Ba2TaVO6 (I4/mmm); HSE06; computed E_gap: 2.03 eV
Hf12In3Bi (P4/mmm); r2SCAN; bandwidth of hyperbolic dispersion: 0.00 eV; interband ε2 averaged over 800–2500 nm: 51
Mg14ZnSn (Amm2); r2SCAN; electronic DOS at the Fermi energy: 0.39 per eV per atom
Ni2Pt (Pm); r2SCAN; ωp: 5.04 eV; Fermi velocity vF (rms): 3.29 ×10⁵ m/s; λ × ρ0: 8.39 ×10⁻¹⁶ Ω m²; minimum plasma frequency: 4.70 eV; maximum plasma frequency: 5.45 eV; figure of merit ρλ along the optimal transport axis: 7.60 ×10⁻¹⁶ Ω m²
lanthanum(III) molybdate (P-421m); r2SCAN (remark: signs depend on the cell's orientation); ionic contribution to the electro-optic coefficient r63: -2.71 pm/V; ionic contribution to the electro-optic coefficient r41: -2.50 pm/V
CuRhS2 (P21/m); r2SCAN; single-crystal elastic constant C46: -1.5 GPa
VTa2N3 (R32), in the unit cell of VW2N3; HSE12; DOS within ~0.2 eV of EF: 0.019 states/eV per atom
4H-silicon carbide (P63mc), sheared by +3% between the [0001] and [1-100] axes; HSE06 (remark: without LO-TO splitting); highest-frequency Γ mode without LO–TO splitting: 942 cm⁻¹ [experiment: unstrained SiC (3-layer polytype, F-43m): highest zone-centre phonon = 795 cm⁻¹ (Raman)]
AuSb2Se (Pmmm); r2SCAN; average volume per atom: 23.8 A^3/atom
CdI2-type magnesium iodide; rev-vdW-DF2; formation energy: -1.09 eV per atom [experiment: formation enthalpy = -364.1 kJ/mol (quoted from a thermochemical compilation)]
CsLaPbF6 (P3); r2SCAN; frequency of the lowest Γ-point optical mode (negative values denote imaginary frequencies): 37.91 cm⁻¹; mean electronic dielectric constant ε∞: 2.823; direction-averaged n(0): 1.680; extraordinary minus ordinary refractive index: 0.021
Pm-3m YB6(110)/I4/mmm Dy2O2Te(103) interface; r²SCAN+rVV10 with HSE06 band edges (remark: this method failed a lab check: a barrier's change between two metals on one substrate; 4f levels left out); n-type SBH: 0.26 eV; p-type SBH: 1.40 eV
ZnSnP2O7 (P-1); r2SCAN; average volume per atom: 12.5 A^3/atom
zinc thioaluminate (I-42m); r2SCAN; single-crystal elastic constant C11: 80.8 GPa; single-crystal elastic constant C12: 51.5 GPa; single-crystal elastic constant C13: 35.3 GPa; single-crystal elastic constant C33: 76.5 GPa; single-crystal elastic constant C44: 39.0 GPa; single-crystal elastic constant C66: 57.3 GPa
Ba2Ti4O9F2 (C2/m), N_O, Wyckoff 4i, at 0.35 0 0.44 in direct coordinates; DD-RSH-CAM; (+/0) defect level above the top of the valence band: 1.10 eV; (+/0) defect level below the bottom of the conduction band: 4.32 eV; (0/-) defect level above the top of the valence band: 2.91 eV; (0/-) defect level below the bottom of the conduction band: 2.51 eV
Sc2Co12P7 (P-6), (11-20)-oriented surface, terminated by Co over ScP (out of Sc2P), Co and P; r2SCAN; work function φ: 4.03 eV